Calculated properties

Within a Pourbaix diagram (r2SCAN+rVV10, with tabulated energies of ions and oxides), Bi4Te3Se3 in R3m, no. 160 is found to have a worst-case fractional loss of atoms except O and H by dissolution or volatilisation at pH 7 for potentials from −0.7 to 0.7 V of 60 %, a volume ratio of oxygen-containing solid products to the parent phase at its least stable potential between −0.7 and 0.7 V at pH 7 of 0.7 and a maximum Pourbaix decomposition energy at pH 7 from −0.7 to 0.7 V of 0.71 eV/atom.